Measurements on MnCoSb (Fm-3m) find a saturation moment per atom of 1.333 μB (magnetization).
Q: What does r2SCAN give for MnCoSb in R-3m, rhombohedral?
A: The magnetic moment per atom is 0.00 Bohr magnetons per atom.

Task: estimate the r2SCAN result for OsO2Cl in Cmcm, orthorhombic.
Answer: magnetic moment per atom 0.00 Bohr magnetons per atom

Task: estimate the r2SCAN result for NH4Cu2F5 in Cc, monoclinic.
Answer: magnetic moment per atom 0.00 Bohr magnetons per atom

Q: What does r2SCAN give for ZrNbS6 in Pm, monoclinic?
A: The magnetic moment per atom is 0.00 Bohr magnetons per atom.

Q: What does r2SCAN give for Fe2NiIrPt in Cm?
A: The magnetic moment per atom is 1.62 Bohr magnetons per atom.

Q: What does PBE give for SrPtBiH in P3m1, trigonal?
A: The magnetic moment per atom is 0.00 Bohr magnetons per atom.

Task: estimate the optB86b-vdW result for scandium oxyiodide in P4/nmm, tetragonal.
Answer: magnetic moment per atom 0.00 Bohr magnetons per atom

Q: What does PBE give for CaNiC2 in P1, triclinic?
A: The magnetic moment per atom is 0.00 Bohr magnetons per atom.

Task: estimate the r2SCAN result for ZrZnGa in P4/nmm.
Answer: magnetic moment per atom 0.00 Bohr magnetons per atom

Q: What does r2SCAN+U give for Th2MoO4(PO4)2 in C2/c, monoclinic?
A: The magnetic moment per atom is 0.00 Bohr magnetons per atom.

Q: What does HSE06 give for Cu2Ga2Se3S in C2, monoclinic?
A: The magnetic moment per atom is 0.00 Bohr magnetons per atom.

Q: What does r2SCAN give for Cs2CuAgC4 in I4/mmm, tetragonal?
A: The magnetic moment per atom is 0.00 Bohr magnetons per atom.